{"formula": "tetragonal Cr5Al(110) surface", "sg": "P4/mmm", "case": "8.1 Å thick", "xc": "r2SCAN", "remark": "doubtful", "surface energy [J/m2]": 2.4}
{"formula": "NaCo2(SO3)2(OH)·H2O", "sg": "P-1", "expt.": "volume 11.29 Å³/atom (293 K, diffraction)", "xc": "r2SCAN+U+rVV10", "volume [Å³/atom]": 11}
{"formula": "monoclinic Dy2O3", "sg": "C2/m", "case": "Va_O, 4i site at (0.03, 0, 0.66)", "xc": "r2SCAN with HSE06 band edges", "emission width at 300 K (hole capture at charge +1) [eV]": 0.68}
{"formula": "Ba2P2S6", "sg": "P21/c", "xc": "r2SCAN+rVV10", "bulk over shear modulus": 1.96, "longitudinal sound speed [km/s]": 3.74, "transverse sound speed [km/s]": 2.06, "mean sound speed [km/s]": 2.29, "Debye temperature [K]": 232, "minimum lattice thermal conductivity [W/(m K)]": 0.50}
{"formula": "Sr2YTaO6", "sg": "P21/c", "case": "interstitial H, in the growth that favours it most", "xc": "r2SCAN with HSE06 band edges", "formation energy with Fermi level at valence band top (charge +1) [eV]": -1.91, "formation energy with Fermi level at valence band top (charge -1) [eV]": 6.43}
{"formula": "triclinic IrTeSe2", "sg": "P1", "xc": "r2SCAN", "computed band gap with spin-orbit coupling [eV]": 0.00}
{"formula": "hexagonal Nd(ClO4)3", "sg": "P6_3/m", "xc": "r2SCAN", "highest phonon frequency [cm-1]": 1309, "mean phonon frequency [cm-1]": 502, "Debye temperature of the mean phonon frequency [K]": 964, "widest phonon gap [cm-1]": 337, "zero point energy [meV/atom]": 93.4, "isochoric specific heat at 298 K [J/(g K)]": 0.576}
{"formula": "tetragonal Hf2FePtBi2", "sg": "I-42d", "xc": "r2SCAN shifted to the HSE06 gap", "refractive index at long wavelengths": 4.36, "electronic permittivity": 19.0, "refractive index at 589 nm": 5.74, "birefringence at long wavelengths": 0.045, "birefringence at 589 nm": 1.114, "onset of direct absorption at 1 per μm [eV]": 0.92}
{"formula": "AuHf4S8", "sg": "F-43m", "case": "197Au Mössbauer spectrum", "xc": "r2SCAN", "quadrupole splitting (Au) [mm/s]": 0.00}
{"formula": "orthorhombic CdPbSnS3", "sg": "Pmn2_1", "xc": "PBEsol", "mean distance from Cd to its 6 nearest neighbours [Å]": 2.770}
{"formula": "CV2", "sg": "P-3m1", "case": "Cd substituting for V, 1 in 18", "xc": "mBEEF", "density of states within about 0.4 eV of the Fermi level [states/eV per atom]": 0.525}
{"formula": "tetragonal Ba2WS5", "sg": "I4mm", "xc": "r2SCAN+rVV10", "bulk modulus [GPa]": 40}
{"formula": "triclinic Cs4Ga2S5", "sg": "P-1", "xc": "r2SCAN+rVV10", "electron mass (at 19° from [10−1]) [m_e]": 0.74, "electron mass (at 29° from [1−11]) [m_e]": 1.2, "electron mass (at 23° from b) [m_e]": 1.7}
{"formula": "tetragonal AgGaSiS4", "sg": "I-4", "xc": "r2SCAN", "elastic constant (C16) [GPa]": -1.4}
{"formula": "La3Au3Bi4", "sg": "I-43d", "case": "O on Bi's site, in the growth that favours it most", "xc": "r2SCAN+rVV10 with HSE06 band edges", "formation energy with Fermi level in mid gap [eV]": 3.53}
{"formula": "trigonal Ni3Zn2Sb", "sg": "P-3m1", "xc": "r2SCAN", "interband ε2 (0.5 eV)": 39, "interband ε2 (0.75 eV)": 19, "interband ε2 (1 eV)": 9.0, "interband ε2 (1.25 eV)": 7.3, "interband ε2 (1.5 eV)": 8.4, "interband ε2 (2 eV)": 15}
{"formula": "ZrTaV2Se6", "sg": "P-3c1", "xc": "r2SCAN+rVV10", "energy above competing phases [meV/atom]": 53, "cohesive energy [eV/atom]": 5.19, "states at Fermi level [per eV per atom]": 0.18}
{"formula": "cubic Rb2LiNiF6", "sg": "Fm-3m", "case": "ferromagnetic (001) planes stacked antiferromagnetically", "xc": "HSE06", "remark": "doubtful: the cells may differ in a second way, such as a distortion that only some of them made, so their differences needn't come from the stated change", "computed band gap [eV]": 2.6}
{"formula": "tetragonal Ba3RhO5", "sg": "P4/mbm", "xc": "r2SCAN", "formation energy [eV/atom]": -2.2}
{"formula": "rhombohedral CaBi2HfO6", "sg": "R3", "xc": "r2SCAN", "highest phonon frequency [cm-1]": 660, "highest longitudinal phonon frequency at gamma [cm-1]": 660, "mean phonon frequency [cm-1]": 283, "Debye temperature of the mean phonon frequency [K]": 543, "widest phonon gap [cm-1]": 45, "zero point energy [meV/atom]": 52.7}
{"formula": "rhombohedral TaNb3O6", "sg": "R-3", "case": "temperature: 300, grain: 50", "xc": "r2SCAN", "lattice thermal conductivity along c at 300 K by the Boltzmann equation in r2SCAN [W/(m K)]": 15.16, "share of the lattice thermal conductivity in r2SCAN at 300 K that is left in grains of 50 nm [%]": 32}
{"formula": "tetragonal PdSn2(112) surface", "sg": "I4_1/acd", "xc": "r2SCAN", "surface energy [J/m2]": 0.6}
{"formula": "tetragonal VRu", "sg": "P4/mmm", "expt.": "volume 13.55 Å³/atom (diffraction)", "xc": "r2SCAN", "volume [Å³/atom]": 13}
{"formula": "hexagonal Hf2InN", "sg": "P6_3/mmc", "xc": "optB88-vdW", "formation energy [eV/atom]": -1.2}